Simulation summary

Y2RuRh3Si4 (P-4m2) by r²SCAN → rigidity modulus 97.9 GPa, Young modulus 245 GPa, Poisson's ratio 0.25, theoretical density 7.11 g/cm3, bulk modulus 164 GPa, universal anisotropy 0.15
Ga2S3 (Cmc2_1, orthorhombic) by r2SCAN+rVV10 → rigidity modulus 22.0 GPa, Young modulus 56.6 GPa, Poisson's ratio 0.29, theoretical density 3.91 g/cm3, bulk modulus 35.8 GPa, universal anisotropy 5.9; vs expt.: Ga2S3 (Cc): density = 3.65 g/cm³ (298 K), bulk modulus = 49 GPa (powder, high-pressure X-ray diffraction data of Lai et al.)